DFT results

Task: estimate the r2SCAN result for Sr3CdTa2O9 (P-3m1, no. 164).
Answer: net magnetic moment μ 0.00 μB/atom

Q: What does r2SCAN give for AgMgAlO3 (R3m)?
A: The net magnetic moment μ is 0.00 μB/atom.

Q: What does B3LYP give for zinc-blende AlAs (F-43m, no. 216) ((111) plane strained biaxially by +1%)?
A: The calculated band gap is 2.84 eV.
Experimentally, unstrained AlAs (F-43m) has a band gap of 2.23 eV (4 K).

Task: estimate the r2SCAN+D4 result for GeWO4 (C2/c, no. 15).
Answer: mean atomic volume 13.7 A^3/atom

Task: estimate the r2SCAN+rVV10 result for Rb6Po2S (P-62m, no. 189).
Answer: calculated band gap 1.48 eV

Task: estimate the r2SCAN result for Rb2Pt3S4 (Fmmm, no. 69).
Answer: crystallographic density Dx 6.42 g/cm³, E_hull (compound itself excluded from the hull) -4 meV atom⁻¹ and cohesion energy 4.23 eV atom⁻¹

Task: estimate the r2SCAN result for CsBa2ZrS4F (I4/mcm).
Answer: formation energy from the elements -2.29 eV atom⁻¹

Task: estimate the PBEsol result for Nb3Sb (Pm-3n).
Answer: cell length a 5.237 Å, crystallographic density Dx 9.261 g/cm³ and nearest-neighbor distance averaged over all atoms 2.696 Å
As measured, Nb3Sb (Pm-3n) has a = 5.262 Å (A15) and a density of 9.126 g/cm³ (β-W).